Calculated properties

cubic Ti2FeNi [Fm-3m, cubic] by DFT (r2SCAN) → energy above hull 49 meV/atom, cohesive energy 4.94 eV/atom, states at Fermi level 1.13 per eV per atom, unenhanced Sommerfeld coefficient 10.64 mJ/(mol K²), density 6.54 g/cm³
monoclinic CsVS2 [C2/c, monoclinic] by PBEsol+DMFT → electronic heat capacity coefficient γ 32.076 mJ/(mol K²)
RuW7S16 [Cm] by r2SCAN+rVV10, harmonic, at constant volume (remark: relaxed again to a volume 8% larger than its try's) → harmonic heat capacity at 298 K by r2SCAN 506 J/(mol K)
orthorhombic CoNi4 [Immm, orthorhombic], in the RuNi4 lattice by PBEsol+DMFT → electronic heat capacity coefficient γ 141.90 mJ/(mol K²)
InAl2As3 [Imm2] by PET-OMAD-S (machine-learned potential) → lowest optical phonon at the zone centre (negative if imaginary) 59.87 cm⁻¹, mean linear thermal expansion coefficient at 300 K 4.311 10⁻⁶/K, mean Grüneisen parameter at 300 K 0.522, heat capacity at constant pressure at 300 K 136.74 J/(mol K), entropy at 298.15 K 193.26 J/(mol K)
La2Rh4PtAs3 [P-4m2] by DFT (r2SCAN) → energy above hull 103 meV/atom, cohesive energy 5.32 eV/atom, states at Fermi level 0.43 per eV per atom, unenhanced Sommerfeld coefficient 10.2 mJ/(mol K²), density 9.90 g/cm³, formation energy with spin-orbit coupling -0.923 eV/atom
monoclinic Li3TaO4 [C2/m, monoclinic] by DFT (r2SCAN) → vibrational entropy (50 K) 8.0 J/(mol K), vibrational entropy (100 K) 27.2 J/(mol K), vibrational entropy (200 K) 83.2 J/(mol K), vibrational entropy (298 K) 136.0 J/(mol K), vibrational entropy (600 K) 254.4 J/(mol K), vibrational entropy (1000 K) 352.0 J/(mol K)
hexagonal Mn2P by DFT (r2SCAN) → isochoric heat capacity (50 K) 9.3 J/(mol K), isochoric heat capacity (100 K) 33.3 J/(mol K), isochoric heat capacity (200 K) 58.2 J/(mol K), isochoric heat capacity (298 K) 66.3 J/(mol K), isochoric heat capacity (600 K) 72.6 J/(mol K), isochoric heat capacity (1000 K) 74.1 J/(mol K) [measured: heat capacity = 73.53 J/(mol K) (298.15 K, adiabatic calorimetry)]
orthorhombic La4Ni3Pd [Pmm2, orthorhombic] by DFT (r2SCAN) → energy above hull 11 meV/atom, cohesive energy 4.62 eV/atom, states at Fermi level 0.72 per eV per atom, unenhanced Sommerfeld coefficient 13.60 mJ/(mol K²), density 7.42 g/cm³
orthorhombic CuMgRhO4 [Imma, orthorhombic] by DFT (r2SCAN) → vibrational entropy (50 K) 4.2 J/(mol K), vibrational entropy (100 K) 20.3 J/(mol K), vibrational entropy (200 K) 67.9 J/(mol K), vibrational entropy (298 K) 114.8 J/(mol K), vibrational entropy (600 K) 218.4 J/(mol K), vibrational entropy (1000 K) 303.8 J/(mol K)
monoclinic AgSc2O2(PO4) [P21/c, monoclinic] by PET-MAD, harmonic, on a structure that the potential relaxed and DFT didn't → ratio of the lowest phonon gap's upper edge to its lower (1 if there is no gap) by a learned potential 1.05, zero-point energy by a learned potential 75.2 meV per atom, vibrational entropy at 298 K by a learned potential 196 J/(mol K)
tetragonal Ni5GeS2 [I4/mmm, tetragonal] by r2SCAN+rVV10 → energy above hull 3 meV/atom, cohesive energy 4.73 eV/atom, states at Fermi level 0.40 per eV per atom, unenhanced Sommerfeld coefficient 7.52 mJ/(mol K²), density 6.67 g/cm³